Within r²SCAN+rVV10, Cs2PtTe2 (Immm, #71) is found to have a V/N of 37 Å^3/atom.

Within DFT-PBE, YGe2 (P6/mmm, #191) is found to have a V/N of 22 Å^3/atom.

Within r²SCAN+rVV10, Cs2ZrO3 (Cmcm, #63) is found to have a V/N of 21 Å^3/atom.

Within r²SCANh, BeAl2S4 (Pnma, #62) is found to have a V/N of 18 Å^3/atom.

Within GFN1-xTB (tight binding), SnCSi6 (Pm, #6) is found to have a V/N of 20 Å^3/atom.

TaTeSe4 (Cmc21, #36) was studied in optB86b-vdW, where its V/N equals 25 Å^3/atom.

Within DFT-r2SCAN, CsInP2O7 (P312, #149) is found to have a V/N of 15 Å^3/atom. As measured, CsInP2O7 (P21/c) has a volume of 15.17 Å³/atom (293 K, diffraction).

Within DFT-r2SCAN, Ga2(HPO3)3·4H2O (P21) is found to have a V/N of 10 Å^3/atom. In experiments on it, the volume is 10.00 Å³/atom (293 K, diffraction).

CaPdAs (I41md, #109) was studied in DFT-PBEsol, where its V/N equals 21 Å^3/atom.

Sr2BiSbO6 (P21/c, #14) was studied in DFT-r2SCAN, where its V/N equals 15 Å^3/atom.

Within vdW-DF-cx, wurtzite ZnO (P63mc) (+0.75% uniaxial strain along [0001]) is found to have a V/N of 12 Å^3/atom. Experiment gives unstrained ZnO (P63mc) a volume of 11.90 Å³/atom (293 K, diffraction).

Within DFT-PBEsol, Rh (Fm-3m) is found to have a V/N of 14 Å^3/atom. As measured, it has a volume of 13.75 Å³/atom (diffraction).

LuYAu2Si2 (P-6m2, #187) was studied in DFT-r2SCAN, where its V/N equals 20 Å^3/atom.

KGe5As5P2 (P21/c) was studied in r²SCAN+rVV10, where its V/N equals 26 Å^3/atom.

Ir3As13 (R-3, #148) was studied in DFT-r2SCAN, where its V/N equals 20 Å^3/atom.

ScVO3 (Pnma, #62) was studied in r²SCAN+rVV10, where its V/N equals 10 Å^3/atom.

SbB3N4 (P-43m, #215) was studied in PET-OMAD-S (machine-learned potential), where its V/N equals 8 Å^3/atom.

MgCN2 (R-3m) was studied in DFT (LDA), where its V/N equals 10 Å^3/atom.

Within DFT-PBEsol, alpha-LiIO3 is found to have a V/N of 13 Å^3/atom. When it is measured, the volume is 13.44 Å³/atom (diffraction).

Within DFT-r2SCAN, ThPtP (P-6m2) is found to have a V/N of 20 Å^3/atom.

Within DFT-PBEsol, YTlSe2 (R-3m, #166) is found to have a V/N of 28 Å^3/atom.

Within DFT-r2SCAN, MnFe5Si2 (P4/mmm, #123) is found to have a V/N of 11 Å^3/atom.

Ti2Ga6SiC (R-3m, #166) was studied in DFT-PBEsol, where its V/N equals 16 Å^3/atom.

Within DFT-PBE, Ti2VO6 (P42/mnm, #136) is found to have a V/N of 10 Å^3/atom.

Within DFT-HSE06, LiAcTeF2 (R-3m, #166) is found to have a V/N of 20 Å^3/atom.

PtCu3 (Pm-3m, #221) (P = 9 GPa) was studied in DFT-PBE, where its V/N equals 12 Å^3/atom.

Within DFT-PBEsol, Rb2Te2Br (I4/mmm, #139) is found to have a V/N of 37 Å^3/atom.

Within DFT-r2SCAN, Ag2TaVO6 (R3, #146) is found to have a V/N of 12 Å^3/atom.

Hg2ZnTe3 (P3m1, #156) was studied in SevenNet-0 (machine-learned potential), where its V/N equals 34 Å^3/atom.

Within DFT-PBE, MoVC2 (R-3m, #166) is found to have a V/N of 10 Å^3/atom.

antiperovskite Sc3InC (Pm-3m, #221) was studied in DFT-r2SCAN, where its V/N equals 19 Å^3/atom.

Ag3O (P-31m) was studied in DFT-PBE, where its V/N equals 16 Å^3/atom. In the lab, it shows a volume of 15.16 Å³/atom (diffraction).